{"compound": "Zn2OS", "space_group": "I-42d", "method": "r²SCAN", "formation energy relative to the convex hull [meV/atom]": 65, "cohesion energy [eV atom⁻¹]": 3.43, "ρ_calc [g/cm3]": 4.88}
{"compound": "Ca2LaAu2", "space_group": "P2_1/m", "method": "r²SCAN", "electronic density of states N(EF) with SO coupling [per eV per atom]": 0.71}
{"compound": "Ba2HfSe2S2", "space_group": "I4/mmm", "system": "Tb on Ba's site, in the growth that favours it most", "method": "r2SCAN+rVV10 with HSE06 band edges", "E_f(q = +1, EF = E_VBM) [eV]": -0.72, "E_f(q = 0, EF = E_VBM) [eV]": 0.68}
{"compound": "ThSi2-type BaGe2", "space_group": "I41/amd", "method": "HSE06", "calculated bandgap energy [eV]": 0.00, "observed": "BaGe2 (orthorhombic, Pnma): band gap 1.0 eV"}
{"compound": "La3Ni2Cu2Si4", "space_group": "Immm", "method": "r²SCAN", "unscreened free-carrier plasma energy ħω_p [eV]": 3.23, "minimum principal-axis bare plasma energy ħω_p,min [eV]": 2.62, "lowest volume plasmon energy Ep [eV]": 14.28, "solar absorptance at zero transmittance [%]": 49, "luminous transmittance T_lum for a 10 nm thin film [%]": 36, "width of the hyperbolic region [eV]": 0.00}
{"compound": "TiTa2W3", "space_group": "P4/mmm", "method": "optB86b-vdW", "density of states within about 0.2 eV of the Fermi energy [states/eV per atom]": 1.056}
{"compound": "HfNb3Co8", "space_group": "P3m1", "method": "r²SCAN", "D(EF) [per eV per atom]": 0.76}
{"compound": "C14H14N4O6", "space_group": "P-1", "method": "HSE06", "calculated bandgap energy [eV]": 3.21}
{"compound": "BaCa2Ti2O7", "space_group": "I4/mmm", "method": "r²SCAN", "modulus of elasticity in shear [GPa]": 95.5, "Young's modulus of elasticity [GPa]": 239, "lateral contraction ratio ν": 0.25, "ρ_calc [g/cm3]": 4.66, "hydrostatic bulk modulus [GPa]": 160, "universal anisotropy index A^U": 0.02}
{"compound": "CeIr2Ge2", "space_group": "P4/nmm", "method": "r²SCAN", "remark": "the magnetic order is undecided", "largest site-resolved magnetic moment [μB]": 0.80, "spontaneous magnetization [T]": 0.10, "absolute value of the spin polarization at EF [%]": 35, "energy of the lowest non-ferromagnetic order relative to the ferromagnetic state [meV per magnetic atom]": 1}
{"compound": "CsAgS", "space_group": "P6_3/mmc", "method": "PBEsol+D3(BJ)", "lowest zone-center optical phonon frequency (negative if imaginary) [cm-1]": 55.12}
{"compound": "ZnIn2Se4", "space_group": "P-42m", "method": "r²SCAN", "bulk elastic modulus [GPa]": 41}
{"compound": "Ba2InGaO5", "space_group": "Cmc2_1", "method": "r²SCAN", "average partial charge on barium by Bader partitioning [e]": 1.56, "average partial charge on indium by Bader partitioning [e]": 1.85, "average partial charge on gallium by Bader partitioning [e]": 1.85, "average partial charge on oxygen by Bader partitioning [e]": -1.36}
{"compound": "lithium oxide", "space_group": "P4_2/mnm", "system": "(001) biaxial strain, ε = +3%", "method": "GGA-PBEsol", "remark": "without LO-TO splitting", "top zone-centre optical mode [cm-1]": 655, "observed": "unstrained Li2O (antifluorite, Fm-3m): highest zone-centre phonon 520 cm⁻¹ (powder, Raman spectroscopy)"}
{"compound": "K2RaTa2O7", "space_group": "I4/mmm", "method": "r²SCAN", "main component Vzz of the EFG tensor at Ta [×10²¹ V/m²]": -10.3, "ηQ(Ta)": 0.00, "abs(CQ) for Ta [MHz]": 787, "highest nuclear quadrupole resonance frequency of tantalum [MHz]": 169}
{"compound": "FrLi(NH2)2", "space_group": "P6_222", "method": "r²SCAN", "mean atomic volume [Å^3/atom]": 12.6}
{"compound": "Y4N2SeS2", "space_group": "C2/m", "system": "holes", "method": "r2SCAN + spin-orbit coupling", "maximum PF/τ at room temperature [×10¹⁰ W/(m K² s)]": 6.4, "maximum PF/τ at 600 K [×10¹⁰ W/(m K² s)]": 17, "maximum PF/τ at 900 K [×10¹⁰ W/(m K² s)]": 26}
{"compound": "RbScHBP2O9", "space_group": "P-1", "method": "r²SCAN", "elastic constant C24 [GPa]": -11.4, "elastic constant C25 [GPa]": 4.2, "elastic constant C26 [GPa]": -4.3, "elastic constant C34 [GPa]": -18.9, "elastic constant C35 [GPa]": 9.8, "elastic constant C36 [GPa]": -11.8}
{"compound": "YNi2C2", "space_group": "Fddd", "method": "r²SCAN", "ρ_calc [g/cm3]": 6.702, "mean NN distance [Å]": 2.034, "lattice parameter a [Å]": 6.001, "cell length b [Å]": 8.679, "cell parameter along the c axis [Å]": 8.766, "average distance from the C site to its 4 nearest neighbors [Å]": 1.956}
{"compound": "SrMn3Al9", "space_group": "C2/m", "method": "r²SCAN", "per-atom electron population of the occupied Mn(3d) states": 5.8, "mean energy of the filled manganese 3d states measured from the Fermi level [eV]": -2.55, "per-atom electron population of the occupied Al(3p) states": 2.3, "mean energy of the filled aluminum 3p states measured from the Fermi level [eV]": -3.70}
{"compound": "CrCo2ZnC", "space_group": "P4/mmm", "method": "r²SCAN", "reflectance at 450 nm [%]": 49, "reflectance at 550 nm [%]": 51, "reflectance at 633 nm [%]": 54, "reflectance at 650 nm [%]": 54}
{"compound": "MgHf2C", "space_group": "R-3m", "method": "r²SCAN", "electronic density of states N(EF) with SO coupling [per eV per atom]": 0.51, "cohesion energy calculated with SO coupling [eV atom⁻¹]": 5.90}
{"compound": "SrCa2Ga2", "space_group": "C2/m", "method": "r²SCAN", "calculated bandgap energy [eV]": 0.00}
{"compound": "Ba2CdSe3", "space_group": "Pnma", "method": "r2SCAN and r2SCAN+rVV10", "optical permittivity ε_opt": 5.61, "ionic contribution to the dielectric constant": 6.80, "real part of the refractive index": 2.37, "optical anisotropy Δn": 0.039, "sub-gap reflectivity R": 0.165, "optical polarizability [Å³ per formula unit]": 26.9}
{"compound": "ZrPtGa", "space_group": "P6_3/mmc", "system": "V_Pt⁰ center, simulation box of 36 atoms", "method": "GGA-PBEsol", "density of states within about 0.4 eV of the Fermi energy [states/eV per atom]": 0.564}
{"compound": "FePdPt2", "space_group": "P4/mmm", "method": "rVV10", "remark": "doubtful: it includes the strain energy of another functional's geometry", "energy of mixing ΔE_mix (reference states: FePt3 and FePd3, both in space group Pm-3m) [meV/atom]": -9.635}
{"compound": "Co(C2H8N2)(C2O4)", "space_group": "P-1", "method": "r2SCAN+rVV10", "formation energy relative to the convex hull [meV/atom]": 104, "cohesion energy [eV atom⁻¹]": 4.59, "ρ_calc [g/cm3]": 2.16}
{"compound": "RbSr2BiO5", "space_group": "Immm", "system": "(100) surface, 8.5 Å film", "method": "r²SCAN", "surface electron affinity (EA) [eV]": 2.79}
{"compound": "Rb2TeSe4", "space_group": "C2/m", "method": "GW (G0W0@r2SCAN)", "calculated bandgap energy [eV]": 1.97}
{"compound": "Ca3Al2Si2", "space_group": "Immm", "system": "holes", "method": "HSE06 + spin-orbit coupling", "S at carrier concentration 1e+18 cm⁻³ and T = 600 K [μV K⁻¹]": -1, "S at carrier concentration 1e+19 cm⁻³ and T = 600 K [μV K⁻¹]": -1, "S at carrier concentration 1e+20 cm⁻³ and T = 600 K [μV K⁻¹]": -1, "S at carrier concentration 1e+21 cm⁻³ and T = 600 K [μV K⁻¹]": -5}
{"compound": "Zn2NiO4", "space_group": "P4_122", "method": "r2SCAN+U", "bulk elastic modulus [GPa]": 190}
{"compound": "Mg2Zn3SeS4", "space_group": "I-4m2", "system": "N_Se center", "method": "r2SCAN with HSE06 band edges", "remark": "further charges may be stable", "no. of unpaired e⁻ (charge 0)": 1, "no. of unpaired e⁻ (charge -1)": 0.00}